Experimental results

Tc2O7 (Pbca, Z = 4, diffraction) | experimental | unit cell volume 574.8 Å³, or 15.97 Å³ per atom
Ni2GeO4 (spinel, Fd-3m, 56 atoms per cell) | experimental | unit cell volume 555.6 Å³, or 9.92 Å³ per atom
NiSb (P63/mmc, Z = 2, diffraction) | experimental | unit cell volume 69.1 Å³, or 17.28 Å³ per atom
VH2 (γ, fcc, Fm-3m, 12 atoms per cell) | experimental | unit cell volume 77.85 Å³, or 6.49 Å³ per atom
EuCo2Si2 (I4/mmm, 10 atoms per cell, 30 K, synchrotron powder diffraction) | experimental | unit cell volume 150.4 Å³, or 15.04 Å³ per atom
Zr3GeO8 (I-42m, 24 atoms per cell, neutron diffraction) | experimental | unit cell volume 264.3 Å³, or 11.01 Å³ per atom
Rb2Se3 (Cmc21, Z = 4, diffraction) | experimental | unit cell volume 680.4 Å³, or 34.02 Å³ per atom
Ba17Tm16Zn8Pt4O57 (I4/m, Z = 2, diffraction) | experimental | unit cell volume 2944 Å³, or 14.43 Å³ per atom
Cs3Mo6P10O38 (P-1, 57 atoms per cell, diffraction) | experimental | unit cell volume 837.7 Å³, or 14.70 Å³ per atom
NbSe2 (P63/mmc, 6 atoms per cell, powder X-ray diffraction) | experimental | unit cell volume 129.1 Å³, or 21.52 Å³ per atom
Sr3Sn3Au8 (Pnnm, Z = 2, 273 K, diffraction) | experimental | unit cell volume 636.1 Å³, or 22.72 Å³ per atom
H4C2SN4 (P21/c, Z = 4, 100 K, diffraction) | experimental | unit cell volume 450.7 Å³, or 10.24 Å³ per atom